First-principles data

r²SCAN+rVV10 predicts that Cl6 Pd1 Ra1 (R-3m) has a calculated minimum direct band gap of 0.87 eV and a calculated Eg^SOC of 0.86 eV.
r²SCAN predicts that CaFeRhC2 (I-4m2) has an unscreened plasma frequency of 2.63 eV, an rms band velocity at the Fermi level of 3.55 ×10⁵ m/s, a product of resistivity and mean free path of 27.3 ×10⁻¹⁶ Ω m², a lowest plasma frequency ωp of 1.81 eV, an ωp,max of 2.95 eV and a product of bulk resistivity and mean free path (ρ0λ) along the optimal axis of 22.9 ×10⁻¹⁶ Ω m².
r²SCAN predicts that Nb5 Sb1 (Cmmm) has a per-atom electron population of the occupied Nb(4d) states of 4.3, a mean energy of the filled niobium 4d states measured from the Fermi level of -1.88 eV, a per-atom electron population of the occupied Sb(5s) states of 1.4, a mean energy of the filled antimony 5s states measured from the Fermi level of -10.78 eV, a per-atom electron population of the occupied Sb(5p) states of 3.4 and a mean energy of the filled antimony 5p states measured from the Fermi level of -4.27 eV.
r²SCAN predicts that cubic Co2NbSn has a μ_Co of 1.45 μB and a μ_Nb of 0.20 μB.
HSE predicts that Mn15 O24 Sn1 (R-3) has a largest unsigned sphere-projected magnetic moment among manganese sites of 3.46 μB.
r²SCAN predicts that Mn1 Rh1 S4 Ti1 (Cm) has a phonon free energy Fph(50 K) of 40 meV/atom, a phonon free energy Fph(100 K) of 38 meV/atom, a phonon free energy Fph(200 K) of 24 meV/atom, a phonon free energy Fph(298 K) of 0.0 meV/atom, a phonon free energy Fph(600 K) of -115 meV/atom and a phonon free energy Fph(1000 K) of -327 meV/atom.
r²SCAN+rVV10 gives Sn-119 Mossbauer data on Cl7 Cs3 Sn2 (I4/mmm) an isomeric shift of Sn referred to CaSnO3 or SnO2 of 4.23 mm/s, an electric quadrupole splitting at the tin nucleus of 0.05 mm/s, an EFG tensor eigenvalue Vzz for Sn of -0.63 ×10²¹ V/m² and a Sn quadrupolar asymmetry parameter ηQ of 0.00.
r²SCAN+rVV10 with HSE06 band edges gives the cubic CdSe(110)/hexagonal BN(0001) interface a valence band offset of CdSe with respect to BN of 0.630 eV and a conduction band offset of CdSe with respect to BN of -3.50 eV.
r²SCAN+rVV10 predicts that Sr1 Te6 Y5 (C2/m) has a L* of 46, a CIE a* of 23, a b* value of 9 and a C* of 25.
r²SCAN gives Pd5 Si1 (C2/m) a rigidity modulus of 47 GPa and a Young's modulus (Y) of 129 GPa.
PET-MAD-S 1.6 (machine-learned potential) predicts that Pd5 Sn1 (C2/m) has a V/N of 15.7 Å³ per atom.
HSE predicts that a defect pair of an O antisite on the N site and the H interstitial in sinoite (disilicon dinitride oxide) has an Eb (energy released on pairing) for Fermi level in the middle of the gap of 1.71 eV and an Eb (energy released on pairing) for neutral defects of 4.19 eV.
BLYP gives B2 PtAl a V/N of 15.6 Å³ per atom.
r²SCAN gives Ca2 Ga1 Ir2 Sn3 (Cm) a per-atom electron population of the occupied Ir(5d) states of 8.3, a mean energy of the filled iridium 5d states measured from the Fermi level of -2.62 eV, a per-atom electron population of the occupied Ga(4s) states of 1.3, a mean energy of the filled gallium 4s states measured from the Fermi level of -6.48 eV, a per-atom electron population of the occupied Ga(4p) states of 2.4 and a mean energy of the filled gallium 4p states measured from the Fermi level of -3.06 eV.
r²SCAN gives HfP2O7 (hafnium diphosphate) (P-1) a density of states effective mass for electrons of 1.7 mₑ, a NC (300 K) of 5.7e+19 cm⁻³, a gap to the next-higher conduction band of 0.08 eV, a hole eff. mass of 8.2 mₑ, a DOS effective mass m*_DOS (holes) of 13 mₑ and an effective density of states in the valence band at room temperature of 1.1e+21 cm⁻³.
r²SCAN gives Tl3SbS3 (R3m) a lattice parameter along the a axis of 9.676 Å, a length of lattice vector c of 7.511 Å, a mass per unit volume of 6.798 g/cm3 and an average nearest-neighbor distance of 2.698 Å. In experiments on Tl3SbS3 (R3m), a = 9.519, c = 7.364 Å (diffraction).